We ran rMGGAC on Ni3AgCu2Al2 in #47 and found that its density of states N(E) averaged over approximately EF ± 0.2 eV is 0.384 states/eV per atom.
When Zr3Fe in Pnma is calculated with r²SCAN, the Zr–Fe nearest-neighbor distance is 2.48 Å.
When a-Hf0.54Si0.27Zr0.19Ox is calculated with r²SCAN+rVV10 (remark: a learned potential made the glass), the specific heat capacity in the harmonic approximation at 100 K is 0.141 kJ/(kg K), the specific heat capacity in the harmonic approximation at 150 K is 0.213 kJ/(kg K), the specific heat capacity in the harmonic approximation at 200 K is 0.270 kJ/(kg K), the specific heat capacity in the harmonic approximation at 250 K is 0.314 kJ/(kg K), the specific heat capacity in the harmonic approximation at 300 K is 0.348 kJ/(kg K) and the specific heat capacity in the harmonic approximation at 400 K is 0.393 kJ/(kg K).
When Sc2AlN3 in #71 (uniaxial [001] strain of -1.5%) is calculated with r²SCAN, the theoretical band gap Eg is 0.90 eV.
We ran r²SCAN+U on ZnVSi2O6 in C2/c and found that its pressure coefficient of the band gap dE_g/dP is -20.6 meV/GPa, its theoretical volumetric deformation potential of the energy gap is 2.02 eV, its theoretical slope of the minimum direct gap vs. ln(V/V0) is 1.78 eV, its logarithmic derivative of the magnetic moment with respect to volume is 0.15 and its inverse volume compressibility is 97.7 GPa.
As measured, HfSi (Pnma) has a formation enthalpy of -34 kcal/mol (298 K, listed as formation energy). When FeB-type hafnium monosilicide is calculated with HSE06, the formation energy is -0.88 eV/atom.
We ran r²SCAN on SrLaCu in #51 and found that its modulus of the lanthanum nuclear quadrupole coupling e²Qq/h is 42.1 MHz, its highest pure quadrupole resonance frequency of lanthanum is 8.58 MHz, its main component Vzz of the EFG tensor at Cu is 5.09 ×10²¹ V/m², its Cu quadrupolar asymmetry parameter ηQ is 0.30, its modulus of the copper nuclear quadrupole coupling e²Qq/h is 27.1 MHz and its highest pure quadrupole resonance frequency of copper is 13.7 MHz.
We ran r²SCAN on Rb3OsH7 in #42 and found that its me* is 0.91 mₑ.
When Nb4AuIn in Cmmm is calculated with r²SCAN, the (1/ρ)(dρ/dT) at 300 K is 0.36 % per K, the 77 K resistivity is 2.9 uOhm cm, the 8 nm wire resistivity at 300 K along the best of three axes is 28 uOhm cm, the current-weighted carrier mean free path ℓ (300 K) is 6.9 nm, the Drude momentum relaxation time at 300 K is 9.4 fs and the Wiedemann–Franz electronic thermal conductivity at 300 K is 36 W m⁻¹ K⁻¹.
When the (100) surface plane of lacunar spinel GaTi4S8 (outermost layer 2 S, subsurface 2 S and 2 Ti) is calculated with r²SCAN, the outward relaxation of surface S atoms relative to the slab center is 0.09 Å.
When the HfSi2/InGaAs2 (001) interface is calculated with r²SCAN with HSE06 band edges (remark: this method failed a lab check: a barrier's change between two contacts on one III–V crystal; this method failed a lab check: a barrier's change between two nitrides or other such compounds on Si or Ge), the ΦBn is -0.153 eV and the ΦBp is 0.672 eV.
When ScCr2B6 in #191 is calculated with r²SCAN, the resistivity–mean free path product along the worst axis is 23.7 ×10⁻¹⁶ Ω m² and the transport spin polarization is -31 %.
We ran r²SCAN+rVV10 with HSE06 band edges on oxygen at the iodine position (O_I) in rhenium triiodide (ReI3) in #11 (Wyckoff 2e, x = 0.46, y = 0.25, z = 0.56, equilibrated with the competing phases the compound would decompose into) and found that its defect formation energy of the 0 charge state for EF at the valence band edge is 1.37 eV and its defect formation energy of the -1 charge state for EF at the valence band edge is 2.33 eV.
We ran r²SCAN on Rb2K5O2Br3 in #139 and found that its formation energy is -1.59 eV/atom.
When CuSnF6 in #2 is calculated with r²SCAN+U, the D_calc is 4.68 g/cm3 and the decomposition energy ΔEd (compound minus competing phases) is -50 meV/atom.
When GdIrCl6 in #5 is calculated with r²SCAN+rVV10, the in-plane hole effective mass is 3.8 mₑ, the hole DOS effective mass is 4.3 mₑ, the effective DOS Nv (T = 300 K) is 2.2e+20 cm^-3, the energy separation to the next valence band of the same spin is 0.14 eV and the energy distance to the opposite-spin VBM is 0.03 eV.
We ran r²SCAN on ScHfS3 in #188 and found that its Sc 3d PDOS at EF (states/eV/Sc atom) is 0.46, its Hf 5d PDOS at EF (states/eV/Hf atom) is 0.37 and its S 3p PDOS at EF (states/eV/S atom) is 0.065.
When LiAlSi in F-43m is calculated with PBEsol (remark: without LO-TO splitting), the highest Γ-point phonon frequency is 372 cm^-1.
We ran r²SCAN+U+rVV10 on RbTlCoI4 in P21/m and found that its mean Bader effective charge QB of Rb is 0.83 e, its mean Bader effective charge QB of Tl is 0.65 e, its mean Bader effective charge QB of Co is 0.86 e and its mean Bader effective charge QB of I is -0.59 e.
When magnesium telluride (MgTe) in #176 is calculated with r²SCAN+rVV10, the rms vibrational amplitude of magnesium along a single axis at T = 0 K is 0.065 Å and the rms vibrational amplitude of tellurium along a single axis at T = 0 K is 0.048 Å.
When cesium dodecachlorododecaborate (Cs2B12Cl12) in #148 is calculated with r²SCAN, the average on-site harmonic force constant for cesium is 17 N/m, the average on-site harmonic force constant for boron is 381 N/m and the average on-site harmonic force constant for chlorine is 131 N/m.
When the (100) surface plane of TiCu2 in #63 (slab thickness = 3.9 Å) is calculated with HSE06 (remark: doubtful: it includes the strain energy of another functional's geometry), the surface energy γ is 1.84 J m⁻².
We ran r²SCAN on SrScIn in #194 and found that its interband contribution to ε2 at 3 eV is 13 and its interband contribution to ε2 at 5 eV is 7.6.
When Hf2TiN2 in #12 is calculated with PBEsol, the V/N is 12.8 Å3/atom.
We ran r²SCAN on K2CaRhO4 in #10 and found that its D(EF) is 0.34 per eV per atom.
We ran r²SCAN on CaAu5Ga in #119 and found that its Au–Ga nearest-neighbor distance is 2.64 Å, its Au–Au nearest-neighbor distance is 2.80 Å and its Ca–Au nearest-neighbor distance is 3.05 Å.
When Y2AlN3 in Immm (+0.8% biaxial strain in the (010) plane) is calculated with PBEsol (remark: doubtful), the ⟨ε∞⟩ is 9.260 and the mean long-wavelength refractive index is 3.043.
We ran r²SCAN+rVV10 on an electron trapped by its own lattice distortion in ordered Mg0.25Cd0.75Te in #121 (remark: no self-trapped carrier was found) and found that its self-trapping energy EST is 0.00 eV.
When ScInS3 in Fddd (temperature: 300) is calculated with r²SCAN, the lattice thermal conductivity along the most conductive direction at 300 K (BTE, r2SCAN) is 2.70 W m⁻¹ K⁻¹, the directionally averaged lattice thermal conductivity κl at 300 K for a monoisotopic composition (Peierls–Boltzmann equation, r2SCAN) is 2.21 W m⁻¹ K⁻¹, the four-phonon scattering fraction for heat-carrying modes at 300 K from the Boltzmann transport equation with r2SCAN is 7.5 %, the phonon mean-free-path at a normalised accumulated thermal conductivity of 0.5 at 300 K (Peierls–Boltzmann equation, r²SCAN) is 61.3 nm, the aa component of the lattice thermal conductivity tensor at 300 K (BTE with r2SCAN force constants) is 2.70 W m⁻¹ K⁻¹ and the component of the lattice thermal conductivity tensor along b at 300 K (DFT-r2SCAN, BTE) is 2.28 W m⁻¹ K⁻¹.
We ran r²SCAN on Y2RuRh in #123 and found that its K0 is 118 GPa.
Experiment gives BTe3O3F15 (P63/m) a = 9.218, c = 9.207 Å (diffraction). We ran HSE06+D3 on BTe3O3F15 in P63/m and found that its unit cell dimension a is 9.166 Å, its c-axis length is 9.033 Å, its D_calc is 3.672 g/cm3, its average nearest-neighbor distance ⟨dNN⟩ is 1.747 Å, its minimum first-shell distance around Te is 1.829 Å and its longest center-to-vertex distance in the Te coordination polyhedron is 1.877 Å.
We ran r²SCAN+rVV10 on amorphous Hf66Ta21Si13 oxide (remark: a learned potential made the glass; this method failed its lab check; its conductivities tend to be low) and found that its Allen-Feldman thermal conductivity at 100 K is 0.361 W m⁻¹ K⁻¹, its Allen-Feldman thermal conductivity at 150 K is 0.488 W m⁻¹ K⁻¹, its Allen-Feldman thermal conductivity at 200 K is 0.585 W m⁻¹ K⁻¹, its Allen-Feldman thermal conductivity at 250 K is 0.657 W m⁻¹ K⁻¹, its Allen-Feldman thermal conductivity at 400 K is 0.780 W m⁻¹ K⁻¹ and its Allen-Feldman thermal conductivity at 500 K is 0.820 W m⁻¹ K⁻¹.